[measured] BaVCdP2O9 (Pbca, Z = 8, diffraction): unit-cell volume = 1526 Å³, or 13.63 Å³ per atom
[measured] Sr2CN2Cl2 (C2/m, Z = 2, diffraction): unit-cell volume = 293.8 Å³, or 20.98 Å³ per atom
[measured] CuCl (zincblende (B3), F-43m, 8 atoms per cell, 298 K): unit-cell volume = 158.3 Å³, or 19.79 Å³ per atom
[measured] Na3HTe (cubic antiperovskite, Pm-3m, 5 atoms per cell, 300 K, synchrotron powder XRD): unit-cell volume = 108.1 Å³, or 21.62 Å³ per atom